* orthorhombic SrRuO3, T = 600 K: r2SCAN median heat-carrier MFP 5.5 nm, median v_g of heat-carrying phonons 3.0 km/s, median phonon scattering time for heat-carrying modes 2.2 ps
* InSiP3 (Pnma, no. 62): HSE06 + spin-orbit coupling undoped Seebeck coefficient at 600 K in the density-of-states scattering model 93 μV K⁻¹, undoped Seebeck coefficient at 900 K in the density-of-states scattering model 146 μV K⁻¹
* La2NIBr2 (C2/m, no. 12): r2SCAN+rVV10 average QTAIM charge of La 1.89 e, average QTAIM charge of N -1.71 e, average QTAIM charge of I -0.67 e, average QTAIM charge of Br -0.70 e
* CaTi4O8 (P-1): HSE06 optical dielectric constant 4.10, RI 2.03, n_max − n_min 0.588, normal-incidence reflectance below the band gap 0.115, electronic part of the polarisability (α_el) 21.0 Å³ per formula unit
* PdPt5 (P4/mmm, no. 123): r2SCAN optical reflectivity R at 450 nm 72 %, optical reflectivity R at 550 nm 77 %, optical reflectivity R at 633 nm 79 %, optical reflectivity R at 650 nm 79 %
* AgBiSe3 (Cmcm, no. 63): HSE06 calculated band gap 0.0 eV
* Ta5Nb6Rh (Cmmm, no. 65): r2SCAN E_form -0.1 eV atom⁻¹
* Cu5Zn3 (Cmmm): r2SCAN (remark: metallic, and in good metals electrons carry most of the heat) Pugh ratio (K/G) 3.49, longitudinal sound velocity v_L 4.71 km/s, shear wave velocity 2.14 km/s, v_m 2.42 km/s, Debye temperature θ_D 313 K, minimum phonon thermal conductivity 0.95 W/m-K
* non-crystalline Sn0.58Al0.23In0.19O1.79: r2SCAN+rVV10 (remark: a learned potential made the glass) density 6.09 g cm⁻³
* Cu4Se3S (Pmn21): r2SCAN E_form -0.2 eV atom⁻¹
* Ga2Al2BP5 (R3m, no. 160), under biaxial strain of +1.5% in the (10-10) plane, other dimensions fixed: PBEsol (remark: without LO-TO splitting) highest-frequency Γ mode without LO–TO splitting 684 cm-1
* RuB2 (Pmmn, no. 59): r2SCAN shear elastic modulus 181 GPa, E 451 GPa; vs experimental value: Young's modulus = 366 GPa (polycrystal, nanoindentation)